First-principles data

- Bi2Pd3Sr2 (space group C2/m, monoclinic): r²SCAN+rVV10 N(E_F) 0.44 per eV per atom
- amorphous Hf28Ti5.3O66.7: r²SCAN+rVV10 (remark: a learned potential made the glass) c_v (harmonic, 500 K) 0.351 J g⁻¹ K⁻¹, c_v (harmonic, 600 K) 0.363 J g⁻¹ K⁻¹
- Hf3NiSi3 (space group C2/m, monoclinic): r²SCAN plasma frequency ω_p 2.61 eV, rms Fermi velocity ⟨v_F²⟩^(1/2) 3.35 ×10⁵ m/s, λ × ρ_0 25.6 ×10⁻¹⁶ Ω m², lowest free-carrier plasma energy 2.44 eV, largest principal plasma frequency 2.86 eV, product of resistivity and electron mean free path along the most favourable axis 23.5 ×10⁻¹⁶ Ω m²
- Al4Se7Sn (space group Pc, monoclinic), selenium on the aluminum site (Se_Al): HSE06 ε(0/-) − E_v 1.10 eV, E_c − ε(0/-) 2.11 eV, ε(-/3-) − E_v 2.16 eV, E_c − ε(-/3-) 1.05 eV
- Ba2P2TeO9 (space group P-1), at 600 K: r²SCAN intragrain lattice thermal conductivity along a for a grain size of 100 nm 0.77 W/(m·K), lattice contribution to the thermal conductivity along b within one grain of size 100 nm 0.95 W/(m·K), c-axis κ_ph within one 100 nm crystallite 0.86 W/(m·K)
- Fm-3m SnF3(111) on R-3m Sb2Te2Se(0001): r²SCAN+rVV10 work of separation 0.17 J/m², shortest interatomic distance across the interface 2.99 Å, interfacial dipole shift 0.87 eV
- BiO6WY (space group P-31c, trigonal): r²SCAN (remark: has imaginary modes; without LO-TO splitting) ω_max(Γ) 781 cm-1
- Ge2LaMgNi (space group P4/nmm, tetragonal): r²SCAN shear modulus μ 55.3 GPa, tensile modulus 137 GPa, lateral contraction ratio ν 0.24, density ρ 6.22 g/cm³, bulk modulus B 86.1 GPa, universal elastic anisotropy index 0.15
- Sn0.5Pt0.5O2 (space group P42/mnm), random alloy: r²SCAN (remark: The cell didn't keep the structure that is given, since the atoms of one kind of site moved 0.13 Å together, so its values are those of a distorted form) avg. interatomic distance for bonded Sn–O pairs 2.05 Å, avg. interatomic distance for bonded Pt–O pairs 2.02 Å
- AsCdCl6K (space group P312, trigonal): r²SCAN+rVV10 conduction-band density-of-states effective mass 2.4 mₑ, N_c at 300 K 9.1e+19 per cm³, energy difference between the first and second conduction bands 0.28 eV, effective mass of a hole (m*_h) 8.8 mₑ, density of states effective mass of holes 11 mₑ, effective DOS N_v (T = 300 K) 9e+20 per cm³
- CrMgRh2 (space group P4/mmm, tetragonal): r²SCAN magnetization M 0.63 μB per atom
- AuGe2LaNi (space group I-4m2, tetragonal): r²SCAN electric field gradient V_zz at Ni 0.86 ×10²¹ V/m², Ni-site field-gradient asymmetry parameter 0.00
- GaZrSe (space group P4/nmm), temperature: 300, grain: 1: Boltzmann equation in the hybrid HSE06 average fractional linewidth Γ/ω at T = 300 K from the HSE06 phonon BTE 1.20 %, coherence fraction κ_C/κ_L at 300 K (HSE06, BTE) 3.00 %
- Ag2Ba4Ga (space group R-3m, rhombohedral), neutral silver on the gallium site (Ag_Ga), supercell size: 28 atoms: rev-vdW-DF2 N(E) within ~0.4 eV of E_F 0.852 states/eV per atom
- Cr4Zr3NbF24 (space group Pm): r²SCAN+U volume 17.1 Å3/atom
- FeGa2Zr6 (space group P-62m, hexagonal): r²SCAN compression modulus 104 GPa
- zircon O4ScV, at p = 4 GPa: MACE-MPA-0 (machine-learned potential) (remark: without LO-TO splitting) ω_max(Γ) 921 cm-1 [measured: O4ScV (I41/amd) at ambient pressure: highest zone-centre phonon 914.2 cm⁻¹ (powder, Raman)]
- Gd2V2O7 (space group C2): r²SCAN+U average electron effective mass 5.10 mₑ
- Al5Co4Si (space group P-1, triclinic), manganese substitutional on cobalt (Mn_Co) (12-fold site), 1 in every 12 substituted: PBEsol N(E) within ~0.4 eV of E_F 0.591 states/eV per atom, spin polarization near the Fermi level -4.85 %, total magnetic moment per cell 2.248 μB, largest atomic spin magnetic moment 1.998 μB
- Ga2NNb4 (space group Pbam, orthorhombic): r²SCAN N(E_F) 0.42 per eV per atom
- Nb3Ge(110) grown on GdGaO3(100): r²SCAN+rVV10 shortest interatomic distance across the interface 2.00 Å, interfacial dipole shift -0.37 eV
- ScSrTe4Y (space group P2/m, monoclinic): r²SCAN + spin-orbit coupling (remark: The undoped crystal's own electrons and holes change the coefficient by 10 μV/K or more up to 10¹⁸ per cm³ at 600 K and up to 10¹⁹ at 900 K, and the second set's often at heavier doping and lower temperature too. Those values hang on the gap, and on giving electrons and holes the same relaxation time. r2SCAN usually makes a gap too narrow. HSE06 gives these bands a gap of 0.73 eV) intrinsic thermopower at 300 K 142 μV/K, intrinsic thermopower at 600 K 47 μV/K, intrinsic thermopower at 900 K 11 μV/K
- AsBiK2Rb4 (space group P3m1, trigonal): HSE06 density ρ 3.167 g/cm³, mean nearest-neighbor separation 3.543 Å, a-axis lattice constant 6.267 Å, c-axis lattice parameter 10.85 Å, mean nearest-neighbour (NN) distance of potassium for a coordination number of 3 3.746 Å, mean nearest-neighbour (NN) distance of rubidium for a coordination number of 3 3.698 Å
- F9O3V4 (space group P1, triclinic): r²SCAN+U shifted to the HSE06 gap calculated absorption onset relative to the band gap 0.41 eV, direct absorption onset at α = 10 μm⁻¹ 2.98 eV, coefficient of direct absorption for 589 nm light 0.00 per μm, maximum theoretical PV efficiency for a 0.5-micrometer-thick absorber (direct absorption only) 9.7 %
- GdNO4 (space group Aem2, orthorhombic): r²SCAN shear modulus μ 24 GPa, tensile modulus 57 GPa
- Ag8Ni (space group I4/mmm, tetragonal): WC (remark: doubtful: it includes the strain energy of another functional's geometry) formation enthalpy 0.08 eV per atom
- Au2NPtSr8 (space group P2/m, monoclinic): r²SCAN plasma frequency ω_p 2.07 eV, rms Fermi velocity ⟨v_F²⟩^(1/2) 3.42 ×10⁵ m/s, λ × ρ_0 41.8 ×10⁻¹⁶ Ω m², lowest free-carrier plasma energy 1.90 eV, largest principal plasma frequency 2.15 eV, product of resistivity and electron mean free path along the most favourable axis 37.2 ×10⁻¹⁶ Ω m²
- NiNF (space group P-3m1): r²SCAN+rVV10 occupation n_3d per Ni atom 8.3, band center ε_3d − E_VBM of occupied Ni states -1.56 eV, occupation n_2p per N atom 3.6, band center ε_2p − E_VBM of occupied N states -5.58 eV, occupation n_2p per F atom 5.7, band center ε_2p − E_VBM of occupied F states -4.56 eV
- Au6Ba2Ge (space group P-3m1, trigonal): r²SCAN shear modulus μ 17.1 GPa, tensile modulus 47.3 GPa, lateral contraction ratio ν 0.39, density ρ 12 g/cm³, bulk modulus B 68.1 GPa, universal elastic anisotropy index 0.75
- LaTi0.875Sc0.125O3 (space group Pnma, orthorhombic), random alloy: r²SCAN+U mean absolute spin magnetic moment within Ti atomic spheres 0.65 μB
- amorphous WNiBP (atomic ratio W:Ni:B:P = 40:25:10:25): r²SCAN (remark: a learned potential made the glass) c_v (harmonic, 100 K) 0.131 J g⁻¹ K⁻¹, c_v (harmonic, 150 K) 0.174 J g⁻¹ K⁻¹, c_v (harmonic, 200 K) 0.199 J g⁻¹ K⁻¹, c_v (harmonic, 250 K) 0.215 J g⁻¹ K⁻¹, c_v (harmonic, 300 K) 0.226 J g⁻¹ K⁻¹, c_v (harmonic, 400 K) 0.238 J g⁻¹ K⁻¹
- Be2CsHO8P2 (space group P-1, triclinic): r²SCAN elastic constant C44 46.4 GPa, elastic constant C55 50.3 GPa, elastic constant C66 34.2 GPa, elastic constant C14 0.8 GPa, elastic constant C15 8.0 GPa, elastic constant C16 4.3 GPa